DFT results

| compound | space group | system | functional | remark | volume [Å³/atom] | experimental value |
|---|---|---|---|---|---|---|
| monoclinic SnSi3Ge6 | Cm, no. 8 | - | PET-OMat-S (machine-learned potential) | - | 23.8 | - |
| orthorhombic VCu | Pbcm, no. 57 | - | DFT (r2SCAN) | - | 12.6 | - |
| orthorhombic La4Ni3Pd | Pmm2, no. 25 | - | DFT (r2SCAN) | - | 23.4 | - |
| monoclinic Mg3Pd6Ag2Au | C2/m, no. 12 | +0.8% biaxial strain parallel to (001) | DFT (r2SCAN) | - | 16.0 | - |
| Ba8AsP3I4 | R-3m | - | r²SCAN+rVV10 | - | 40.2 | - |
| CoPd7 | Fm-3m | - | EAM (force field) | - | 14.3 | - |
| monoclinic C4H2N3O4Rb | P21/c, no. 14 | - | r²SCAN+rVV10 | - | 11.2 | volume = 11.94 Å³/atom (298 K, diffraction) |
| ZrTiVSi6 | Cm | - | PET-OMAD-S (machine-learned potential) | doubtful: it relaxed to a cell whose proportions differ from the given one's by over 8% | 14.3 | - |
| tetragonal RhCo4Ga5 | P4/mmm, no. 123 | -1% axial strain in the [001] direction | SevenNet-l3i5 (machine-learned potential) | - | 12.4 | - |
| tetragonal TiFePt2 | I4/mmm, no. 139 | - | EAM (force field) | - | 14.4 | - |
| monoclinic TaCrSi4 | C2/m, no. 12 | - | DFT (r2SCAN) | - | 13.1 | - |
| tetragonal VNiGa2 | P4/mmm, no. 123 | - | DFT (LDA) | - | 12.3 | - |